First-principles data

| Compound | Symmetry | System | Method | Remark | Result | measured |
|---|---|---|---|---|---|---|
| Ag2MgAsS4 | I-4 | - | r2SCAN | - | theoretical density 3.97 g/cm3 | - |
| Fe2HoGe2 | No. 139 | (001) face, terminated by half a plane of Ho, with Ge beneath | r2SCAN | 4f moments left out | atom-projected moment m of the Fe atoms closest to the surface 2.74 μ_B | - |
| Al3NiIr2Ti3 | No. 189 | - | BEEF-vdW | - | lowest Γ-point phonon frequency excluding acoustic modes (imaginary reported as negative) 95.09 cm^-1 | - |
| InMn2BiO6 | No. 146 | - | r2SCAN+U | - | total magnetic moment per atom 0.80 Bohr magnetons per atom | - |
| ScGe | P21/m | - | PBEsol | - | DOS within ~0.4 eV of EF 0.510 states/eV per atom; Voigt–Reuss–Hill shear modulus 63.33 GPa; Hill Young's modulus EH 156.4 GPa; Poisson's ratio (Voigt–Reuss–Hill average) 0.235; polycrystalline longitudinal sound velocity 5.896 km/s; isotropic aggregate VS 3.471 km/s | - |
| Ni2Co | No. 8 | - | r2SCAN | - | total magnetic moment per atom 1.11 Bohr magnetons per atom | - |
| Cu1.083Ag1.917PSe4 | No. 31 | chemically disordered alloy | HSE06 | - | bandgap calculated with spin–orbit coupling (SOC) 1.31 eV | - |
| B2 PdCu | Pm-3m | at 12 GPa | r2SCAN | - | volume per atom 12.5 Å³ per atom | PdCu (Pm-3m) at ambient pressure: volume = 13.34 Å³/atom (diffraction) |
| Sc3Te2S2 | No. 12 | absolute temperature 600 K | r2SCAN | - | median phonon mean free path for heat conduction 21 nm; κ-weighted median phonon speed 2.4 km/s; thermal-conductivity-weighted median phonon lifetime 7.7 ps | - |
| VSb3Se8 | No. 166 | - | r2SCAN+rVV10 | - | 298 K rms displacement ⟨u_c²⟩^(1/2) of vanadium atoms 0.131 Å; root-mean-square displacement of vanadium perpendicular to the c axis at 298 K 0.085 Å; 298 K rms displacement ⟨u_c²⟩^(1/2) of antimony atoms 0.140 Å; root-mean-square displacement of antimony perpendicular to the c axis at 298 K 0.090 Å; 298 K rms displacement ⟨u_c²⟩^(1/2) of selenium atoms 0.121 Å; root-mean-square displacement of selenium perpendicular to the c axis at 298 K 0.107 Å | - |
| BiSbTe3 | No. 10 | Te self-interstitial, in the growth regime where the defect forms most readily | r2SCAN+rVV10 with HSE06 band edges | - | charge-state +4 formation energy (EF at the VB maximum) 1.47 eV; charge-state +3 formation energy (EF at the VB maximum) 1.72 eV; charge-state +2 formation energy (EF at the VB maximum) 2.16 eV; charge-state +1 formation energy (EF at the VB maximum) 1.95 eV; charge-state 0 formation energy (EF at the VB maximum) 1.80 eV; charge-state -1 formation energy (EF at the VB maximum) 2.75 eV | - |
| Zr6CoAs2 | P-62m | - | r2SCAN | - | density of states at the Fermi level 0.78 per eV per atom | - |
| GaCuSeS | No. 24 | holes in the valence band | r2SCAN+SOC | The undoped crystal's own electrons and holes change the coefficient by 10 μV/K or more up to 10¹⁸ per cm³ at 900 K, and the second set's often at heavier doping and lower temperature too. Those values hang on the gap, and on giving electrons and holes the same relaxation time. r2SCAN usually makes a gap too narrow. HSE06 gives these bands a gap of 1.72 eV | S at carrier concentration 1e+18 cm⁻³ and T = 300 K 512 μV K⁻¹; S at carrier concentration 1e+19 cm⁻³ and T = 300 K 322 μV K⁻¹; S at carrier concentration 1e+20 cm⁻³ and T = 300 K 170 μV K⁻¹; S at carrier concentration 1e+21 cm⁻³ and T = 300 K 74 μV K⁻¹ | - |
| TaVMo2B4 | Amm2 | - | r2SCAN | - | C11 590 GPa; C12 182 GPa; C13 167 GPa; C22 531 GPa; C23 188 GPa; C33 578 GPa | - |
| Al4BaO7 | No. 62 | holes in the valence band | r2SCAN+SOC | The holes are so heavy that they may hop rather than move in bands, which the calculation assumes | S at carrier concentration 1e+18 cm⁻³ and T = 300 K 772 μV K⁻¹; S at carrier concentration 1e+19 cm⁻³ and T = 300 K 574 μV K⁻¹; S at carrier concentration 1e+20 cm⁻³ and T = 300 K 376 μV K⁻¹; S at carrier concentration 1e+21 cm⁻³ and T = 300 K 183 μV K⁻¹ | - |
| Ga2CaS4 | No. 87 | - | r2SCAN | - | me* 0.62 m_e | - |
| Pt2Sr2Si | No. 15 | - | HSE06 | - | calculated bandgap energy 0.00 eV | - |
| SnCuLiO4 | No. 12 | - | r2SCAN | - | number of electrons in occupied 3d states per Cu atom 9.0; centroid of the occupied Cu 3d PDOS (E_VBM = 0) -3.31 eV; number of electrons in occupied 5s states per Sn atom 0.6; centroid of the occupied Sn 5s PDOS (E_VBM = 0) -6.47 eV; number of electrons in occupied 5p states per Sn atom 0.9; centroid of the occupied Sn 5p PDOS (E_VBM = 0) -4.07 eV | - |
| CuAsS2 | No. 33 | - | r2SCAN | - | number of electrons in occupied 3d states per Cu atom 9.7; centroid of the occupied Cu 3d PDOS (E_VBM = 0) -2.19 eV; number of electrons in occupied 4s states per As atom 1.8; centroid of the occupied As 4s PDOS (E_VBM = 0) -10.91 eV; number of electrons in occupied 4p states per As atom 2.7; number of electrons in occupied 3p states per S atom 4.6 | - |
| PtNi2Co2Fe | No. 38 | Amm2 chemical order, 50% hetero-pairs | r2SCAN | - | total magnetic moment per atom 1.42 Bohr magnetons per atom | - |
| chalcopyrite-type CuPN2 | - | Mn-on-Cu substitution | r2SCAN with HSE06 band edges | - | number of unpaired electrons (q = +1) 5; number of unpaired electrons (q = 0) 4 | - |
| InTi2C | No. 194 | - | r2SCAN | - | volume per atom 15.1 Å³ per atom | - |
| Cm2O2S | No. 164 | - | r2SCAN | - | closest curium–oxygen separation 2.34 Å; closest curium–sulfur separation 2.94 Å | - |
| Zn0.5625Cd0.4375Te–MgSe0.375Te0.625 heterointerface, coherently strained to (110)-oriented Zn0.625Cd0.375Te | - | - | HSE06+SOC | - | CBO (MgSe0.375Te0.625 relative to Zn0.5625Cd0.4375Te) 0.315 eV; VBO (Zn0.5625Cd0.4375Te relative to MgSe0.375Te0.625) 0.933 eV; calculated band gap of Zn0.5625Cd0.4375Te 1.59 eV; calculated band gap of MgSe0.375Te0.625 2.84 eV | - |
| Bi2Cd2RbCs | No. 99 | - | r2SCAN | - | bulk modulus 17 GPa | - |
| Na3ErBr6 | C2 | - | r2SCAN+rVV10 | - | electron DOS mass mde 3.1 m_e; electron effective density of states (Nc) at 300 K 1.4e+20 cm^-3; energy distance from the lowest conduction band to the next 0.08 eV; valence-band hole effective mass 2.5 m_e; m*_DOS,h 4.2 m_e; VB effective density of states at 300 K 2.2e+20 cm^-3 | - |
| Al2ZnSe4 | No. 111 | - | r2SCAN | - | C11 75.6 GPa; C12 45.4 GPa; C13 34.8 GPa; C33 72.4 GPa; C44 37.6 GPa; C66 48.6 GPa | - |
| Nb7S12 | No. 12 | - | r2SCAN+rVV10 | - | 4d-projected local density of states at the Fermi level per eV per niobium atom 0.98; 3p-projected local density of states at the Fermi level per eV per sulfur atom 0.16 | - |
| Ni3AsSe | No. 26 | - | r2SCAN | - | average Bader charge of Ni 0.21 e; average Bader charge of As -0.20 e; average Bader charge of Se -0.43 e | - |
| Sc2SrO4 | No. 227 | absolute temperature 600 K | r2SCAN | - | phonon frequency at 50% of cumulative κ_lat (grain size 100 nm) 85 cm^-1; phonon frequency at 90% of cumulative κ_lat (grain size 100 nm) 258 cm^-1 | - |
| CrCo2ZnC | P4/mmm | - | r2SCAN | - | theoretical density 7.52 g/cm3 | - |
| ZnK2Si2O6 | No. 20 | holes in the valence band | r2SCAN+SOC | The holes are so heavy that they may hop rather than move in bands, which the calculation assumes | S at carrier concentration 1e+18 cm⁻³ and T = 900 K 856 μV K⁻¹; S at carrier concentration 1e+19 cm⁻³ and T = 900 K 658 μV K⁻¹; S at carrier concentration 1e+20 cm⁻³ and T = 900 K 460 μV K⁻¹; S at carrier concentration 1e+21 cm⁻³ and T = 900 K 262 μV K⁻¹ | - |